{"compound": "orthorhombic lanthanum tantalate", "method": "DFT-HSE06", "remark": "without LO-TO splitting", "top optical phonon [cm-1]": 845, "measured": "LaTaO4 (P21/c): highest zone-centre phonon = 832 cm⁻¹ (polycrystal, 97.5% dense, infrared reflectivity fit)"}